We ran DFT-r2SCAN on rock-salt YS (Fm3̄m, no. 225) (uniaxially strained by +1% along [110]) and found that its bulk resistivity at room temperature is 26.2 μΩ cm. When V₂BeO₆ (C2, no. 5) is calculated with r2SCAN+rVV10, the average volume per atom is 11.3 A^3/atom. We ran DFT (LDA) on AlN (at 4 gigapascals) and found that its theoretical band gap Eg is 4.37 eV. When AlN (2H, P63mc) at ambient pressure is measured, the band gap is 6.2 eV (300 K). When Sr2Ni2GeP (Pnma) is calculated with r2SCAN+rVV10, the ρ_calc is 5.19 g/cm3, the energy of cohesion is 4.14 eV/atom and the DOS(EF) is 0.597 per eV per atom. When RuTe2 (P21/m) is calculated with r2SCAN+rVV10, the net magnetic moment μ is 0.00 Bohr magnetons per atom. When Li₃SbS₃ (R3m, no. 160) is calculated with r2SCAN, for one domain at 0 K, the absolute value of the piezoelectric charge constant d33 along the c axis is 9.3 pC/N. When MnCuS₂ (I4̄2d, no. 122) (double counting: fixed, kelvin: 600) is calculated with PBEsol+DMFT at 600 K with a fixed double counting, paramagnetic, the DMFT gap in the paramagnetic phase is 0.0 eV, the maximum persistent local magnetic moment along one axis in the paramagnetic state (DMFT) is 4.1 μB and the largest DMFT instantaneous local moment m_inst along the spin quantisation axis is 4.24 μB. When ZnSc₂Si₂ (P4/mbm, no. 127) is calculated with DFT-PBE, the ρ_calc is 4.05 g/cm3, the formation energy ΔEcp relative to the most competing phases is -4 meV atom⁻¹, the energy of cohesion is 4.37 eV/atom and the DOS(EF) is 0.28 per eV per atom. When MgAg₂I₄ (I4̄2m, no. 121) is calculated with r2SCAN+rVV10, the lowest zone-centre optical mode frequency is 32 cm-1, the frequency of the highest optical mode at the Γ point (LO–TO splitting included) is 274 cm-1 and the average polar-mode frequency ⟨ω⟩ is 68 cm-1. We ran r2SCAN+rVV10 on CsBeAs (P63/mmc) and found that its average volume per atom is 26.0 A^3/atom. When Co₃Mo₂WP₃ (Amm2, no. 38) is calculated with DFT-r2SCAN, the K0 is 275 GPa. When AuTlTe₂ (P4/mbm, no. 127) is calculated with DFT-r2SCAN, the net magnetic moment μ is 0.00 Bohr magnetons per atom. We ran DFT-PBEsol on AlGa₂P₃ (P3m1, no. 156) (remark: without LO-TO splitting) and found that its maximum zone-center phonon frequency (no LO-TO splitting) is 440 cm-1. We ran SevenNet-l3i5+D3(BJ) (machine-learned potential) on a 2D sheet of ScInTe₃ (Cm, no. 8) (2 layers thick) and found that its energy of cleavage is 0.44 J m⁻². We ran DFT-r2SCAN on In (Cmce, no. 64) and found that its average volume per atom is 28.9 A^3/atom. In experiments on In (I4/mmm), the volume is 26.02 Å³/atom (diffraction). We ran DFT-PBEsol on rock-salt LiBr (Fm-3m) and found that its Voigt–Reuss–Hill shear modulus is 19.18 GPa, its Hill-averaged Young's modulus is 47.14 GPa, its elastic tensor component C11 is 53.18 GPa, its elastic tensor component C12 is 16.95 GPa and its elastic tensor component C44 is 19.92 GPa. In experiments on it, the shear modulus is 15.06 GPa (rock salt, 295 K, Hill average of single-crystal elastic constants, ultrasonic pulse), the Young's modulus is 37.67 GPa (NaCl structure, polycrystal, 298 K, Voigt-Reuss-Hill average of single-crystal constants, from single-crystal elastic constants), the C11 is 39.4 GPa (rocksalt), the C12 is 18.8 GPa (single crystal, 298 K) and the C44 is 19.1 GPa (rock salt, single crystal). When MnS₃ (P1̄, no. 2) is calculated with DFT-PBE, the ρ_calc is 2.36 g/cm3, the formation energy ΔEcp relative to the most competing phases is 87 meV atom⁻¹ and the energy of cohesion is 3.62 eV/atom. We ran r2SCAN+rVV10 on SnO₂ (C2/m, no. 12) and found that its theoretical band gap Eg is 2.07 eV. When SnO2 (rutile, P42/mnm) is measured, the band gap is 3.6 eV (single crystal). When SrBa₃O₄ (Pm3̄m, no. 221) is calculated with DFT-PBE, the theoretical band gap Eg is 2.07 eV. When Ga₂InSe₃ (C2/m, no. 12) is calculated with an independent-particle absorption spectrum (r2SCAN+rVV10, shifted to HSE06's gap), the refractive-index anisotropy at 589 nm is 0.060, the n(589 nm) is 2.94 and the theoretical blueshift of the optical absorption onset from the electronic band gap is 0.17 eV. We ran DFT-r2SCAN on LaCl₂ (I4/mmm, no. 139) and found that its average volume per atom is 26.3 A^3/atom. When half-Heusler NiHfSi (at 4 gigapascals) is calculated with GW (G₀W₀@PBE), the theoretical band gap Eg is 1.32 eV. We ran DFT-r2SCAN on NiAgCl₃ (R3c, no. 161) and found that its maximum local moment m_max is 1.55 μB, its saturation magnetisation μ_0M_s is 0.00 T and its energy gain of the FM state over the most stable alternative spin configuration is -109 meV per magnetic atom. When InSc₂KSe₄ (P2/m, no. 10) (gap: HSE06, wavelength: 589, thickness: 500) is calculated with r2SCAN with independent particles and HSE06's gap, where absorption reaches 1 per μm (remark: by direct transitions alone, 0.91 eV above the indirect gap), the threshold energy hν for an absorption coefficient of 1 per micron is 1.96 eV. When MgNaF₃ (R3c, no. 161) is calculated with r2SCAN+U, the theoretical band gap Eg is 7.79 eV. We ran PET-MAD-S 1.6 (machine-learned potential) on Y₂ClF (R3m, no. 160) and found that its wavenumber of the lowest-lying optical phonon at the Brillouin zone centre (negative if imaginary) is 72.21 cm-1. We ran DFT-r2SCAN on PdNiK₂F₆ (Fm3̄m, no. 225) and found that its net magnetic moment μ is 0.00 Bohr magnetons per atom. When hexagonal Bi₂Ge₂Te₅ (P3̄m1, no. 164) is calculated with r2SCAN+rVV10, the ρ_calc is 7.14 g/cm3, the formation energy ΔEcp relative to the most competing phases is 35 meV atom⁻¹ and the energy of cohesion is 3.01 eV/atom. In experiments on it, the density is 7.28 g/cm³ (trigonal, 87 K, from X-ray cell). We ran PET-OMat-S (machine-learned potential) on purple plague (Al₂Au) (biaxial ε∥ = +0.8%, (110) plane) and found that its wavenumber of the lowest-lying optical phonon at the Brillouin zone centre (negative if imaginary) is 200.9 cm-1. We ran revPBE on MnP-type PtGe (remark: doubtful: it includes the strain energy of another functional's geometry) and found that its heat of formation is -0.45 eV/atom. In the lab, it shows a formation enthalpy of -0.4705 eV/atom (direct synthesis calorimetry). When a sheet of InSbSeTe2 (R3m) (2 layers) is calculated with DFT (LDA), the energy of cleavage is 0.29 J m⁻². When Ni₂Po₂Br (R3̄m, no. 166) is calculated with DFT-r2SCAN, the electrical resistivity due to phonon scattering at room temperature along the least resistive direction is 18.82 μΩ cm, the electrical resistivity anisotropy ratio (max/min) is 10.53, the electrical resistivity due to phonon scattering at 77 K, calculated with Ziman's formula and the r2SCAN functional is 5.52 μΩ cm, the temperature coefficient of the phonon-limited resistivity at room temperature in r2SCAN is 0.35 % per K, the τ_Drude (300 K, r2SCAN) is 14.7 fs and the ħω_p (r²SCAN) is 3.52 eV.